First-principles data

When a sheet of In2SeS (R3m) (4 layers) is calculated with PBE+D3(BJ), the energy of cleavage is 0.31 J/m².

When InAlO3 (R32) is calculated with HSE06@PBE, the calculated largest energy gap near the Fermi level is 4.183 eV and the calculated highest occupied to lowest unoccupied eigenvalue gap is 4.183 eV.

We ran r²SCAN+rVV10 on GeAsSe (Pnna) and found that its net magnetic moment μ is 0.00 μ_B/atom.

We ran r2SCAN on CaRuP (P4/nmm) and found that its ΔH$_{f}$ is -0.92 eV per atom.

When a two-dimensional structure of Zr$_{2}$Se$_{3}$S (Cm) (2 layers) is calculated with PET-OMAD-S+D3(BJ) (machine-learned potential), the energy of cleavage is 0.77 J/m².

We ran r²SCAN+rVV10 on La$_{3}$VSb$_{5}$ (P6$_{3}$/mcm) and found that its cell volume per atom is 27.5 Å³ per atom.

When C40 CrSi$_{2}$ is calculated with PBEsol, the single-crystal elastic constant C33 is 439.1 GPa, the single-crystal elastic constant C44 is 160.2 GPa, the Poisson's ratio (Hill) is 0.187, the v$_{L}$ (polycrystal) is 9.167 km s⁻¹, the aggregate shear-wave velocity V$_{S}$ is 5.689 km s⁻¹ and the Debye temperature derived from elastic moduli is 825.1 K. When CrSi2 (P6422) is measured, the C33 is 385.2 GPa (single crystal), the C44 is 149.1 GPa (single crystal), the Poisson's ratio is 0.16 (single crystal) and the Debye temperature is 793 K (single crystal, from elastic constants, from the single-crystal elastic constants of Nakamura).

We ran HSE03 on Rb$_{4}$KNaAu$_{2}$O$_{2}$ (P4/mmm) (-3% biaxial strain in the (001) plane) (remark: doubtful: the step to a band edge, which was taken from another method's bands, may not hold here) and found that its calculated lowest direct band-gap energy E$_{dir}$ is 1.091 eV.